First-principles data

SrFe$_2$Se$_4$ in I$\bar{4}$ / r2SCAN / site magnetic moment (max.) 3.49 μ_B / saturation magnetization 0.00 T / E(lowest non-FM order) − E(FM) -345 meV per magnetic atom
ε-indium monoselenide, 2D form, 2-layer slab / LDA / calculated band gap 0.90 eV [expt.: InSe (P-6m2): optical gap = 1.9 eV (film, 2 layers, 300 K, photoluminescence)]
CuBe$_2$F$_6$ in C2/m / r2SCAN / mass density 2.71 g/cm³ / energy above the convex hull of competing phases 61 meV/atom / cohesive energy E$_c$ 4.75 eV/atom
TaNb$_2$VC$_3$ in R3m, neutral Nb vacancy (3-fold site), 28-site supercell / PBE / D(E) averaged from about 0.4 eV below to about 0.4 eV above E$_F$ 0.485 states/eV per atom
BaGaSi in P6/mmm / r2SCAN / V/N 27.1 Å^3/atom
Pr$_2$Fe$_3$Co$_6$Si$_9$ in Cmmm / r2SCAN / E$_{form}$ -0.48 eV/atom
ScNb3B8 in P6/mmm / r2SCAN / mass density 6.09 g/cm³ / cohesive energy E$_c$ 6.94 eV/atom / Fermi-level density of states 0.25 per eV per atom
Lu$_2$Ir$_2$Al in Immm / r²SCAN+rVV10 / ω$_p$ (maximum over directions) 5.43 eV / difference between the maximum and minimum plasma frequencies 2.59 eV
Li2(NO2)(NO3) in C2 / r²SCAN+D4 / E$_{form}$ -1.00 eV/atom
molybdenum phosphide in P6$_3$/mmc, (10$\bar{1}$0) face, 8.3 Å slab / PBEsol / D(E) averaged from about 0.2 eV below to about 0.2 eV above E$_F$ 0.640 states/eV per atom
CsCaLuF6 in F-43m / r²SCAN, of the electrons alone, at long wavelengths / Δn 0.000 / refraction index 1.449
RbCd(CO3)F in P-6m2 / HSE06 / calculated E$_g$ (direct) 3.59 eV [expt.: optical gap = 5.05 eV (powder, diffuse reflectance)]